Ag₃Cr₂TiSe₆ [C2/m, No. 12] / r2SCAN / plasma frequency 0.26 eV / square root of the mean-square Fermi velocity 1.37 ×10⁵ m/s / lowest Drude plasma frequency 0.24 eV / maximum plasma frequency 0.28 eV / product of resistivity and electron mean free path along the most favourable axis 984 ×10⁻¹⁶ Ω m² / degree of spin polarization of the current -100 %
IrTe₂ [Pa3̄, No. 205] / r2SCAN / plasma frequency 3.63 eV / square root of the mean-square Fermi velocity 3.87 ×10⁵ m/s / resistivity–mean free path product (ρλ) 15.3 ×10⁻¹⁶ Ω m²; vs measured: IrTe2 (P-3m1): plasma energy = 4.84 eV (single crystal, in the basal plane, 300 K, reflectance)
Zr₃Pd₄Ge₂Si₂ [Immm, No. 71] / r2SCAN / plasma frequency 1.53 eV / square root of the mean-square Fermi velocity 3.29 ×10⁵ m/s / resistivity–mean free path product (ρλ) 86.3 ×10⁻¹⁶ Ω m² / lowest Drude plasma frequency 0.98 eV / maximum plasma frequency 1.85 eV / product of resistivity and electron mean free path along the most favourable axis 61.6 ×10⁻¹⁶ Ω m²
Ba₂Zn₂Ga₃ [C2/m, No. 12] / r2SCAN / plasma frequency 3.30 eV / square root of the mean-square Fermi velocity 4.34 ×10⁵ m/s / resistivity–mean free path product (ρλ) 22.8 ×10⁻¹⁶ Ω m² / lowest Drude plasma frequency 1.67 eV / maximum plasma frequency 4.40 eV / product of resistivity and electron mean free path along the most favourable axis 15.7 ×10⁻¹⁶ Ω m²